Cr3Si/Si(110) Schottky junction, with interfacial O | r2SCAN with HSE06 band edges (remark: this method failed its lab check) | Schottky barrier height for electrons 0.44 eV | Schottky barrier height for holes 0.68 eV
Sc4HfZn5 (P4/mmm) | r2SCAN | CIE 1976 lightness 77 | CIELAB a* -1 | colour coordinate b* 4 | CIELAB chroma C* 4
KRhF4 (P21/c) | r2SCAN | hole mass along the b-axis 4.9 mₑ | effective mass of holes in the c direction 5.6 mₑ
Rb2HoPuTe4 (P2/m) | HSE06 (remark: 4f levels left out) | calculated energy gap 1.95 eV
CoPdZn2 (P4/mmm) | r2SCAN | E_f -0.25 eV per atom
AmZr2F12 (C2/m) | r2SCAN | magnitude of the spin contribution to the americium magnetic moment in the presence of SOC 4.35 μ_B | total spin magnetization with SOC 4.80 μB per formula unit
ScHf2NiCu2Al3 (Amm2) | r2SCAN | elastic tensor component C11 182 GPa | elastic tensor component C12 108 GPa | elastic tensor component C13 110 GPa | elastic tensor component C22 208 GPa | elastic tensor component C23 80.3 GPa | elastic tensor component C33 214 GPa
pyrochlore Y2Ti2O7 (Fd-3m) | B3LYP | orientation-averaged shear modulus G 108 GPa | tensile modulus (isotropic) 273 GPa | aggregate Poisson's ratio 0.269 | C11 357 GPa | C12 117 GPa | C13 117 GPa [expt.: C11 329.5 GPa (single crystal, resonant ultrasound spectroscopy)]
LaPd5 (F-43m), on the lattice of LaCu5 | PBEsol | incompressibility 311 GPa
MgRhAu (Cm) | r2SCAN | imaginary part of the interband dielectric function at 0.5 eV 74 | imaginary part of the interband dielectric function at 0.75 eV 49 | imaginary part of the interband dielectric function at 1 eV 35 | imaginary part of the interband dielectric function at 1.25 eV 26 | imaginary part of the interband dielectric function at 1.5 eV 20 | imaginary part of the interband dielectric function at 2 eV 16
YB2C2 (P4/mbm) | r2SCAN | minimum B–C interatomic distance 1.52 Å | minimum Y–C interatomic distance 2.68 Å
Ga3Al2P4Sb (Imm2) | r2SCAN+SOC (remark: doubtful: it includes the strain energy of another functional's geometry) | E_f -0.49 eV per atom
ErPtSn (P-62m) | r2SCAN | incompressibility 124 GPa
Zr4Co4AlSn (C2/m) | r2SCAN | ⟨dNN⟩ (Sn site, 4-fold coordination) 2.586 Å
MoTe2(001) (P21/m) on Sc3InN(111) (Pm-3m) | r2SCAN+rVV10 | ideal work of separation (W_sep) 1.41 J/m^2 | minimum interfacial distance 2.83 Å | contact potential Vc 0.74 eV
TiTlBr6 (R-3) | MVS | calculated energy gap 0.00 eV
Fr2KSmF6 (Fm-3m) | HSE06 (remark: 4f levels left out) | calculated direct gap Eg^dir 8.17 eV | calculated band gap including spin-orbit coupling 8.08 eV | calculated SOC-corrected minimum direct gap 8.08 eV
In0.1429Ga0.1429Zn0.1429O0.5714 glass, Si at the Zn position, site-averaged, EF at the VBM, chemical potentials referenced to elemental Si and hcp Zn | r2SCAN (remark: the same calculation in HSE06 failed its lab check; a learned potential made the glass; only 3 of 6 sites gave a value) | E_form for charge state 0 -2.09 eV
Mg2PtZn6 (C2/m) | r2SCAN | Pt 5d PDOS at EF (states/eV/Pt atom) 0.16 | Zn 3d PDOS at EF (states/eV/Zn atom) 0.006
K2Ga2O(BO3)2 (P321) | HSE06 | calculated direct gap Eg^dir 5.71 eV | calculated band gap including spin-orbit coupling 5.70 eV
CsNCl (P21/c) | r2SCAN+rVV10 | volume 38.4 Å^3/atom
MnBr4 (C2/c) | r2SCAN+U+rVV10 | calculated energy gap 0.00 eV
L12 Fe3Ga (Pm-3m), -2% biaxial strain in the (001) plane | PET-OMat-S (machine-learned potential) | volume 12.0 Å^3/atom [expt.: unstrained Fe3Ga (Pm-3m): volume 12.45 Å³/atom (diffraction)]
TaRuIrPt (Pmmm) | r2SCAN | volume 14.9 Å^3/atom
Ba3Pd7In2 (R-3m) | r2SCAN | average partial charge on barium by Bader partitioning 1.20 e | average partial charge on palladium by Bader partitioning -0.63 e | average partial charge on indium by Bader partitioning 0.39 e
Y4GaSe2S (P2/m) | r2SCAN | real dielectric function ε1(633 nm) 0.54 | imaginary part of the dielectric constant at a wavelength of 633 nm 8.6
Sr2Au4GeSb3 (P-4m2), 121Sb nuclear gamma resonance (NGR) spectrum | r2SCAN+rVV10 | mean IS (vs. InSb) 0.25 mm/s
Sr2MnRhO6 (I4/m) | r2SCAN+U | Mn 3d orbital occupancy per atom 4.8 | occupied Mn 3d band centre relative to EF -4.62 eV | Rh 4d orbital occupancy per atom 6.9 | occupied Rh 4d band centre relative to EF -3.67 eV | O 2p orbital occupancy per atom 5.0 | occupied O 2p band centre relative to EF -3.26 eV
AgAuZnGeTe4 (P2), 2 + 2 superlattice | PBEsol | calculated energy gap 0.00 eV
Ge11Si (P31m), neutral Li in an interstitial position, 72-atom supercell, Ge-rich conditions | optB88-vdW (remark: doubtful: it includes the strain energy of another functional's geometry) | energy of formation 0.24 eV
Y4Zr3O12 (P-1), p-type carriers | HSE06 + spin-orbit coupling | S at carrier concentration 1e+18 cm⁻³ and T = 900 K 850 μV K⁻¹ | S at carrier concentration 1e+19 cm⁻³ and T = 900 K 651 μV K⁻¹ | S at carrier concentration 1e+20 cm⁻³ and T = 900 K 453 μV K⁻¹ | S at carrier concentration 1e+21 cm⁻³ and T = 900 K 256 μV K⁻¹
ScInTe3 (Cmc21), Mg at the In position, growth conditions giving the lowest defect formation energy | r2SCAN+rVV10 with HSE06 band edges | defect formation energy of the 0 charge state for EF at the valence band edge 0.85 eV | defect formation energy of the -1 charge state for EF at the valence band edge 0.88 eV